crystal; symmetry; functional; result; measured
ZnSe; Cmc21; DFT (PBEsol); "mean linear thermal expansion coefficient at 300 K 6.786 10⁻⁶/K; mean Grüneisen parameter at 300 K 0.755; heat capacity at constant pressure at 300 K 47.52 J/(mol K); entropy at 298.15 K 72.94 J/(mol K)"; "ZnSe (F-43m): linear thermal expansion coefficient = 7.2 10⁻⁶/K (300 K); ZnSe (sphalerite, F-43m): heat capacity = 49 J/(mol K); ZnSe (zincblende, F-43m): Grüneisen parameter = 0 (low-temperature limit, from thermal expansion); ZnSe (α, F-43m): standard entropy = 68.1 J/(mol K) (298.15 K, Knudsen effusion)"
Li4Zn4As3P; P-43m; DFT (PBEsol); "mean linear thermal expansion coefficient at 300 K 15.98 10⁻⁶/K; mean Grüneisen parameter at 300 K 1.340; heat capacity at constant pressure at 300 K 274.0 J/(mol K); entropy at 298.15 K 340.8 J/(mol K); birefringence (extraordinary less ordinary index) 0.000"; -
Ru (elemental ruthenium); Fm-3m, No. 225; DFT (PBEsol); "mean linear thermal expansion coefficient at 300 K 7.571 10⁻⁶/K; mean Grüneisen parameter at 300 K 2.595; heat capacity at constant pressure at 300 K 24.67 J/(mol K); entropy at 298.15 K 31.10 J/(mol K)"; "Ru (P63/mmc): heat capacity = 24.1 J/(mol K) (293 K), standard entropy = 28.5 J/(mol K) (298.15 K, evaluated compilation); Ru (hcp, P63/mmc): linear thermal expansion coefficient = 6.4 10⁻⁶/K"
La2HgO2S2; P42/nmc; self-consistent phonons (a learned potential corrected by r2SCAN, on DFT's structure as the potential relaxed it when warm); "temperature from which it is stable by SCPH in a potential corrected to r2SCAN 0.0 K; static frequency of the softest mode that doubles the cell at 300 K by SCPH in a potential corrected to r2SCAN 17 cm⁻¹; static frequency of the lowest optical mode at Γ at 300 K by SCPH in a potential corrected to r2SCAN 27 cm⁻¹; lowest static frequency in the superlattice at 300 K by SCPH in a potential corrected to r2SCAN 17 cm⁻¹; vibrational entropy at 300 K by SCPH in a potential corrected to r2SCAN 221.9 J/(mol K); vibrational free energy at 300 K by SCPH in a potential corrected to r2SCAN -12.5 meV per atom"; -